Computed values

MnZr4(PO4)6 (space group R-3) by r2SCAN+U and HSE06 => clamped-ion dielectric permittivity ε(∞) 2.81, ionic part of the relative permittivity 6.25, refractive index 1.68, birefringence 0.010, electronic zero-frequency reflectivity R(0) 0.064, clamped-ion polarisability 44.8 Å³ per formula unit
O5PTa (space group Pnma, #62) by HSE06 => clamped-ion dielectric permittivity ε(∞) 3.18, min. optical phonon freq. (Γ point) 14 cm^-1, ω_max(Γ) with LO–TO splitting 1271 cm^-1
Cd4NaP3 (space group R-3m, #166) by r2SCAN => clamped-ion dielectric permittivity ε(∞) 11.5, ionic part of the relative permittivity 26.1, refractive index 3.40, birefringence 0.568, electronic zero-frequency reflectivity R(0) 0.297, clamped-ion polarisability 33.9 Å³ per formula unit
Mg2FeNbO6 (space group R3) by r2SCAN+U and HSE06 => clamped-ion dielectric permittivity ε(∞) 4.44, ionic part of the relative permittivity 16.4, refractive index 2.11, birefringence 0.056, electronic zero-frequency reflectivity R(0) 0.127, clamped-ion polarisability 13.5 Å³ per formula unit
CuPSe4 (space group C2/c) by r2SCAN and r2SCAN+rVV10 => clamped-ion dielectric permittivity ε(∞) 9.03, ionic part of the relative permittivity 2.42, refractive index 3.00, birefringence 1.054, electronic zero-frequency reflectivity R(0) 0.251, clamped-ion polarisability 28.1 Å³ per formula unit
BBe2F2H4NO3 (space group R3, #146) by r2SCAN and r2SCAN+rVV10 => clamped-ion dielectric permittivity ε(∞) 2.23, ionic part of the relative permittivity 2.86, refractive index 1.49, birefringence 0.075, electronic zero-frequency reflectivity R(0) 0.039, clamped-ion polarisability 7.44 Å³ per formula unit
Gd4K2Na2Nb2O13 (space group C2/c, #15) by r2SCAN and HSE06 => clamped-ion dielectric permittivity ε(∞) 3.38, ionic part of the relative permittivity 9.25, refractive index 1.84, birefringence 0.036, electronic zero-frequency reflectivity R(0) 0.087, clamped-ion polarisability 35.7 Å³ per formula unit
O5ReSm2 (space group P4/n, #85) by HSE06 => clamped-ion dielectric permittivity ε(∞) 4.69, refractive index 2.17, birefringence 0.027, electronic zero-frequency reflectivity R(0) 0.136, clamped-ion polarisability 14.1 Å³ per formula unit
O6Ti2Zr (space group Cm, #8) by HSE06 => clamped-ion dielectric permittivity ε(∞) 4.90, refractive index 2.21, birefringence 0.096, electronic zero-frequency reflectivity R(0) 0.143, clamped-ion polarisability 14.0 Å³ per formula unit
KS2Sb (space group C2/c, #15) by HSE06 => clamped-ion dielectric permittivity ε(∞) 5.13, refractive index 2.27, birefringence 0.692, electronic zero-frequency reflectivity R(0) 0.150, clamped-ion polarisability 15.9 Å³ per formula unit
KGaH2 (space group Cmcm) by HSE06 => clamped-ion dielectric permittivity ε(∞) 4.92, refractive index 2.22, birefringence 1.016, electronic zero-frequency reflectivity R(0) 0.143, clamped-ion polarisability 9.73 Å³ per formula unit
BaNbO8P2 (space group C2/m, #12) by HSE06 => clamped-ion dielectric permittivity ε(∞) 2.95, refractive index 1.72, birefringence 0.049, electronic zero-frequency reflectivity R(0) 0.070, clamped-ion polarisability 16.5 Å³ per formula unit
Cs3PtH5 (space group P4/mbm) by r2SCAN => clamped-ion dielectric permittivity ε(∞) 3.22, ionic part of the relative permittivity 7.27, refractive index 1.79, birefringence 0.054, electronic zero-frequency reflectivity R(0) 0.081, clamped-ion polarisability 21.0 Å³ per formula unit
AgCuLa2O2Te2 (space group P-4m2, #115) by HSE06 => clamped-ion dielectric permittivity ε(∞) 7.10, refractive index 2.66, birefringence 0.121, electronic zero-frequency reflectivity R(0) 0.206, clamped-ion polarisability 27.5 Å³ per formula unit
rhombohedral MoS2 by HSE06 => clamped-ion dielectric permittivity ε(∞) 11.4, refractive index 3.38, birefringence 1.441, electronic zero-frequency reflectivity R(0) 0.296, clamped-ion polarisability 10.0 Å³ per formula unit [experiment: refractive index = 4.6 (3-layer polytype, at 760 nm, in the basal plane, s-SNOM imaging of waveguide modes); MoS2 (2H, P63/mmc): electronic permittivity = 6.25 (along c, infrared reflectivity); MoS2 (layered, uniaxial, P63/mmc): size of the birefringence = 1.34 (at 1550 nm, optically negative, spectroscopic ellipsometry)]
Ca3Ga2O6 (space group I4/mmm, #139) by HSE06 => clamped-ion dielectric permittivity ε(∞) 3.51, refractive index 1.87, birefringence 0.042, electronic zero-frequency reflectivity R(0) 0.092, clamped-ion polarisability 14.6 Å³ per formula unit
AgCuFeF6 (space group C2/c) by r2SCAN+U and HSE06 => clamped-ion dielectric permittivity ε(∞) 2.51, ionic part of the relative permittivity 4.52, refractive index 1.58, birefringence 0.076, electronic zero-frequency reflectivity R(0) 0.051, clamped-ion polarisability 9.92 Å³ per formula unit
Li2Mn2NiO6 (space group Cmce, #64) by r2SCAN+U and HSE06 (remark: has imaginary modes) => clamped-ion dielectric permittivity ε(∞) 4.82, refractive index 2.19, birefringence 0.671, electronic zero-frequency reflectivity R(0) 0.140, clamped-ion polarisability 14.5 Å³ per formula unit, highest longitudinal-optic (LO) polar mode frequency 710 cm^-1
CaIrO6Sr2 (space group I4/m, #87) by r2SCAN and HSE06 (remark: has imaginary modes) => clamped-ion dielectric permittivity ε(∞) 4.84, refractive index 2.20, birefringence 0.009, electronic zero-frequency reflectivity R(0) 0.140, clamped-ion polarisability 18.4 Å³ per formula unit, highest longitudinal-optic (LO) polar mode frequency 762 cm^-1
BiMgMnO6 (space group P-1, #2) by HSE06 => clamped-ion dielectric permittivity ε(∞) 10.9, refractive index 3.31, birefringence 2.057, electronic zero-frequency reflectivity R(0) 0.287, clamped-ion polarisability 18.5 Å³ per formula unit
Na3GdBr6 (space group P21/c) by r2SCAN+rVV10 and HSE06 => clamped-ion dielectric permittivity ε(∞) 3.06, refractive index 1.75, birefringence 0.012, electronic zero-frequency reflectivity R(0) 0.074, clamped-ion polarisability 28.1 Å³ per formula unit, highest longitudinal-optic (LO) polar mode frequency 224 cm^-1
Lu4O12Zr3 (space group P1, #1) by r2SCAN => clamped-ion dielectric permittivity ε(∞) 4.33, ionic part of the relative permittivity 16.7, refractive index 2.08, birefringence 0.048, electronic zero-frequency reflectivity R(0) 0.123, clamped-ion polarisability 30.2 Å³ per formula unit
GaO3Y (space group C2/c, #15) by r2SCAN => clamped-ion dielectric permittivity ε(∞) 3.60, ionic part of the relative permittivity 8.77, refractive index 1.90, birefringence 0.067, electronic zero-frequency reflectivity R(0) 0.096, clamped-ion polarisability 7.38 Å³ per formula unit
Ge4Pb3SnTe8 (space group Cm, #8) by r2SCAN => clamped-ion dielectric permittivity ε(∞) 32.69